Simulation summary

At the DFT-r2SCAN level, Ca2Rh5InSi2 in P4/mbm shows a mean Bader effective charge Q_B of Ca of 1.36 e, a mean Bader effective charge Q_B of Rh of -0.95 e, a mean Bader effective charge Q_B of In of 0.42 e and a mean Bader effective charge Q_B of Si of 0.80 e.
At the r²SCAN+rVV10 level, ZrSeSI2 in P-1 shows an effective mass of holes in a direction inclined at 19° to [1−1−1] of 0.68 m0, an effective mass of holes in a direction inclined at 23° to [1−10] of 1.6 m0 and an effective mass of holes in a direction inclined at 12° to [11−1] of 3.0 m0.
At the r²SCAN+rVV10 level, intermetallic Ca3PtBi2 in Pnma, No. 62 shows a number of electrons in occupied 5d states per Pt atom of 9.4, a Pt 5d-band center vs. E_F (occupied states) of -3.13 eV, a number of electrons in occupied 6s states per Bi atom of 1.8, a Bi 6s-band center vs. E_F (occupied states) of -11.07 eV, a number of electrons in occupied 6p states per Bi atom of 4.6 and a Bi 6p-band center vs. E_F (occupied states) of -2.43 eV.
According to r²SCAN+SOC, Al2GeSe in I-42d, No. 122 has an undoped electrical conductivity over relaxation time along the a axis at 900 K of 0.0012 ×10¹⁸ per Ω m s and an undoped electrical conductivity over relaxation time along the c axis at 900 K of 0.0011 ×10¹⁸ per Ω m s.
According to r²SCAN+SOC, CuAg2AsO4 in P1, No. 1 (remark: The undoped crystal's own electrons and holes change the coefficient by 10 μV/K or more up to 10¹⁸ per cm³ at 300 K, up to 10²⁰ at 600 K and up to 10²¹ at 900 K, and the second set's often at heavier doping and lower temperature too. Those values, of which some even have their sign reversed, hang on the gap, and on giving electrons and holes the same relaxation time. r2SCAN usually makes a gap too narrow. HSE06 gives these bands a gap of 1.07 eV) has a thermoelectric power of the undoped crystal along its lowest-resistivity direction at 300 K of -391 μV K⁻¹, a thermoelectric power of the undoped crystal along its lowest-resistivity direction at 600 K of -238 μV K⁻¹, a thermoelectric power of the undoped crystal along its lowest-resistivity direction at 900 K of -194 μV K⁻¹, a S (undoped, second-best conducting axis, 300 K) of -188 μV K⁻¹, a S (undoped, second-best conducting axis, 600 K) of -137 μV K⁻¹ and a S (undoped, second-best conducting axis, 900 K) of -131 μV K⁻¹.
At the GFN1-xTB (tight binding) level, In5P2As3 in I-4m2, No. 119 shows a cell volume per atom of 27.4 Å³ per atom.
At the a learned potential level, melt-quenched amorphous (SiO2)0.759(Y2O3)0.149(TiO2)0.092 shows a volumetric mass density of 3.034 g/cc, a number density of 69.545 atoms/nm³ and an average cation CN of 4.681.
At the r²SCAN+rVV10 shifted to the HSE06 gap level, Rb2Pm2NpS6 in C2/m shows a RI (long-wavelength limit) of 2.09, an optical permittivity ε_opt of 4.36, a n at 589 nm of 2.17, a birefringence in the long-wavelength limit of 0.157, a double refraction for 589 nm light of 0.192 and an Abbe number V_d of 16.
According to DFT-r2SCAN, AlCr2B2 MAB phase has a lattice parameter a of 2.907 Å, a lattice parameter b of 10.99 Å, a unit-cell edge length c of 2.911 Å, a ρ_calc of 5.449 g/cc, an average nearest-neighbor distance ⟨d_NN⟩ of 2.013 Å and a mean Al–neighbor distance (2 nearest neighbors) of 2.254 Å. When it is measured, a = 2.939, b = 11.06, c = 2.971 Å (powder X-ray diffraction, on the paper's own axes).
At the r²SCAN+U level, Ce2Ti2SiO9 in C2/m shows a number of electrons in occupied 5d states per Ce atom of 1.1, a barycentre of the filled part of the Ce 5d band referenced to the valence band edge E_v of -5.02 eV, a number of electrons in occupied 4f states per Ce atom of 1.2, a barycentre of the filled part of the Ce 4f band referenced to the valence band edge E_v of -0.42 eV, a number of electrons in occupied 3d states per Ti atom of 1.9 and a barycentre of the filled part of the Ti 3d band referenced to the valence band edge E_v of -5.64 eV.
According to r²SCAN+rVV10, the Pd(111)/YVO4(100) interface has a closest atomic contact across the interface of 2.05 Å and an interface dipole barrier of 0.399 eV.
At the TM level, α-Sn in Fd-3m, No. 227 ([001] axis strained uniaxially by -0.8%) shows a near-Fermi-level density of states (DOS, window half-width ≈ 0.2 eV) of 0.037 states/eV per atom, an elastic strain energy of 0.487 meV atom⁻¹ and an axial stress under uniaxial loading (tensile positive) of -0.427 GPa.
At the DFT-r2SCAN level, K2NaSnF8 (potassium sodium tin fluoride) in P2/m, No. 10 shows a splitting between the top valence band and the next same-spin band of 0.13 eV and an energy spacing ΔE between the α- and β-spin valence-band tops of 0.27 eV.
According to DFT-r2SCAN, the (11-20) surface of ZrAuIn in P63mc (6.9 Å film) has a workfunction of 4.49 eV.
According to DFT-PBEsol, germanium on the carbon site (GeC) in Mn2ZnC (manganese zinc carbide) in R-3m, No. 166 (1/7 substitution) has a near-Fermi-level density of states (DOS, window half-width ≈ 0.4 eV) of 0.649 states/eV per atom, a spin polarisation near the Fermi level of -4.81 % and a max. atomic spin moment m_s of 2.048 μ_B.
According to DFT-r2SCAN, Co4PdSe8 in F-43m has a mean Bader effective charge Q_B of Co of 0.54 e, a mean Bader effective charge Q_B of Pd of 0.13 e and a mean Bader effective charge Q_B of Se of -0.28 e.